Simulation summary

rhombohedral Na$_{3}$Ag$_{3}$W$_{2}$O$_{6}$F$_{6}$ (space group R$\bar{3}$, rhombohedral) | DFT (r2SCAN) | bulk modulus B$_{0}$ 58 GPa
C2H6Br5SeTa (space group Cmc21), +0.8% biaxial strain in the (100) plane | r²SCAN+D3(BJ) | unit-cell edge length a 8.432 angstrom | b-axis lattice constant 12.38 angstrom | unit-cell parameter c 11.54 angstrom | ρ$_{calc}$ 3.802 g/cc | average nearest-neighbor distance ⟨d$_{NN}$⟩ 1.699 angstrom | smallest first-neighbour distance of hydrogen 1.085 angstrom
a-Fe$_{0.39}$Co$_{0.31}$Ta$_{0.1}$B$_{0.2}$ | DFT (r2SCAN) (remark: a learned potential made the glass) | c$_{v}$ (harmonic, 100 K) 0.190 J g⁻¹ K⁻¹ | c$_{v}$ (harmonic, 150 K) 0.265 J g⁻¹ K⁻¹ | c$_{v}$ (harmonic, 200 K) 0.309 J g⁻¹ K⁻¹ | c$_{v}$ (harmonic, 250 K) 0.338 J g⁻¹ K⁻¹ | c$_{v}$ (harmonic, 300 K) 0.356 J g⁻¹ K⁻¹ | c$_{v}$ (harmonic, 400 K) 0.378 J g⁻¹ K⁻¹
tetragonal Ti$_{3}$Rh$_{2}$Cu (space group P4/mmm, tetragonal) | DFT (r2SCAN) | minimum Ti–Cu interatomic distance 2.65 angstrom | minimum Ti–Rh interatomic distance 2.65 angstrom
triclinic In$_{6}$Sn$_{8}$S$_{19}$ (space group P1, triclinic) | DFT (r2SCAN) | enthalpy of formation -0.59 eV per atom
monoclinic BaSn$_{2}$Cl$_{6}$ (space group C2/m, monoclinic) | hybrid DFT (HSE06) | calculated minimum vertical gap between the valence and conduction bands 4.00 eV
(01$\bar{1}$2) rhombohedral Zr$_{5}$In$_{2}$C$_{3}$ surface (space group R$\bar{3}$m, rhombohedral) | DFT (r2SCAN) | surface formation energy 1.81 J/m²
tetragonal Cs$_{2}$SeCl$_{2}$F$_{4}$ (space group I4/mmm, tetragonal) | r²SCAN+rVV10 | electron effective mass m* 0.71 mₑ
Bi2MgZrO6 (space group R3) | DFT (r2SCAN) | bulk modulus B$_{0}$ 85 GPa
tetragonal V$_{5}$Mn$_{3}$ (space group P4/mmm, tetragonal) | DFT (r2SCAN) | plasma frequency 4.28 eV | RMS Fermi velocity 4.25 ×10⁵ m/s | product of resistivity and mean free path 12.2 ×10⁻¹⁶ Ω m² | minimum unscreened plasma frequency 3.04 eV | maximum plasma frequency 4.78 eV | ρλ along the most favorable axis 9.67 ×10⁻¹⁶ Ω m²
ZnCr2(PO4)2 (space group C2/c) | r²SCAN+U | average partial charge on zinc by Bader partitioning 1.43 e | average partial charge on chromium by Bader partitioning 1.53 e | average partial charge on phosphorus by Bader partitioning 3.87 e | average partial charge on oxygen by Bader partitioning -1.53 e
orthorhombic Si$_{13}$C (space group Imm2, orthorhombic) | DFT-PBEsol | atomic volume 18.4 Å³/atom
orthorhombic TaMnIrNi (space group Pmmm, orthorhombic) | PBEsol+DMFT | maximum PM-phase persistent d-shell moment 1.681 μ_B | max. d-shell μ$_{inst}$ 2.487 μ_B | QP mass enhancement 3.138
NbSb2 (space group I4/mcm) | DFT (r2SCAN) | ρ × λ (worst axis) 19.8 ×10⁻¹⁶ Ω m²
HfTi2Pd4As4 (space group Pm), holes | r²SCAN+SOC (remark: The undoped crystal's own electrons and holes change the coefficient by 10 μV/K or more up to 10²⁰ per cm³ at 300 K, up to 10²¹ at 600 K and up to 10²¹ at 900 K, and the second set's often at heavier doping and lower temperature too. Those values, of which some even have their sign reversed, hang on the overlap, and on giving electrons and holes the same relaxation time. r2SCAN can close a real gap. HSE06 gives these bands no gap) | 900 K Seebeck coefficient when doped to 1e+18 carriers per cubic centimeter 27 μV K⁻¹ | 900 K Seebeck coefficient when doped to 1e+19 carriers per cubic centimeter 28 μV K⁻¹ | 900 K Seebeck coefficient when doped to 1e+20 carriers per cubic centimeter 32 μV K⁻¹ | 900 K Seebeck coefficient when doped to 1e+21 carriers per cubic centimeter 58 μV K⁻¹
Pnma NiSi(001) on Ia-3d Y3Al5O12(110) | r²SCAN+rVV10 | minimum atom–atom distance between film and substrate 1.67 angstrom
post-aragonite BaCO$_{3}$, copper interstitial defect | r²SCAN with HSE06 band edges (remark: further charges may be stable) | ZPL position for hole capture by a center of charge -1 4.10 eV | structural relaxation energy after a defect of charge -1 captures a hole 1.60 eV | average phonon energy ⟨ħω⟩ for hole trapping at a defect of charge -1 72 meV | classical activation energy for non-radiative capture of a hole by the defect with charge -1 0.97 eV | emission maximum assuming radiative hole capture by a center of charge -1 2.50 eV | free-to-bound emission linewidth at 300 K (hole capture in charge state -1) 0.85 eV
M'-YTaO$_{4}$, tantalum monovacancy | r²SCAN with HSE06 band edges | ε(+3/+2) − E$_{v}$ 0.24 eV | E$_{c}$ − ε(+3/+2) 5.43 eV | ε(0/-1) − E$_{v}$ 2.22 eV | E$_{c}$ − ε(0/-1) 3.46 eV | ε(-1/-5) − E$_{v}$ 2.71 eV | E$_{c}$ − ε(-1/-5) 2.96 eV
Ba2AuO3 (space group Immm) | GAM | electronic density of states near the Fermi level (within about 0.2 eV) 0.090 states/eV per atom
Hf2PS2 (space group R-3m) | r²SCAN+rVV10 | wavelength of the dip in R(λ) 500 nm | R at the reflectance dip 19 %
monoclinic IrIn$_{4}$S$_{2}$ (space group C2/m, monoclinic) | r²SCAN+rVV10 | density of states at the Fermi energy including spin-orbit interaction 0.15 per eV per atom
tetragonal Y$_{8}$Ge$_{5}$S (space group I$\bar{4}$, tetragonal) | r²SCAN+SOC | electronic density of states near the Fermi level (within about 0.4 eV) 0.662 states/eV per atom
rhombohedral HfSnF$_{6}$ (space group R$\bar{3}$, rhombohedral) | the RPA on formation and cohesion (on r²SCAN's orbitals) (remark: from white Sn) | E$_{f}$ (RPA) -3.26 eV per atom
Ir2Ni (space group P-3m1), +1.5% biaxial strain in the (11-20) plane | PBEsol+SOC | calculated energy gap 0.00 eV
melt-quenched amorphous Zn$_{0.79}$Ga$_{0.13}$In$_{0.08}$O$_{1.1}$ | r²SCAN+rVV10 (remark: a learned potential made the glass; this method failed its lab check; its conductivities tend to be low) | k$_{AF}$ (T = 300 K) 0.760 W m⁻¹ K⁻¹ | thermal diffusivity at 300 K 0.286 mm²/s
melt-quenched amorphous La–Al–O (20 at.% La, 20 at.% Al and 60 at.% O), oxygen monovacancy | hybrid DFT (HSE06) (remark: this method missed its lab check; a learned potential made the glass; only 2 of 6 sites gave a value) | site-to-site standard deviation of the vertical transition level (0 → -1) relative to the valence band maximum 0.05 eV
Ag2NiVS4 (space group P-42m) | DFT (r2SCAN) | formation energy relative to the convex hull 26 meV per atom | crystal binding energy relative to isolated atoms 3.91 eV per atom | ρ$_{calc}$ 3.97 g/cc
TeI4 (space group I41/amd), +1.5% uniaxial strain along [001] | r²SCAN+D3(BJ) | strain energy per atom 0.418 meV per atom | uniaxial normal stress (compression negative) 0.217 GPa
C8H6Br2HgN4 (space group P21/c), electrons | r²SCAN+SOC | highest power factor normalised by the relaxation time at 300 K 7.5 ×10¹⁰ W/(m K² s) | highest power factor normalised by the relaxation time at 600 K 9.2 ×10¹⁰ W/(m K² s) | highest power factor normalised by the relaxation time at 900 K 9.4 ×10¹⁰ W/(m K² s)
CaCoBN (space group P4/nmm) | DFT (r2SCAN) | absorption cross section per particle volume (C$_{abs}$/V) for a small sphere immersed in water, 400 to 700 nm 22 μm²/μm³ | absorption cross section per particle volume (C$_{abs}$/V) for a small sphere immersed in water, 700 to 1350 nm 11 μm²/μm³
rhombohedral Li$_{2}$WO$_{4}$ (space group R$\bar{3}$, rhombohedral) | vdW-DF2 | unit-cell edge length a 14.581 angstrom | unit-cell parameter c 9.729 angstrom; vs measured: a = 14.361 Å (trigonal, 300 K, powder XRD)
CsCu2Sc3Te6 (space group C2/m) | HSE06+SOC | Seebeck coefficient α at 300 K without doping 265 μV K⁻¹ | Seebeck coefficient α at 600 K without doping 120 μV K⁻¹ | Seebeck coefficient α at 900 K without doping 68 μV K⁻¹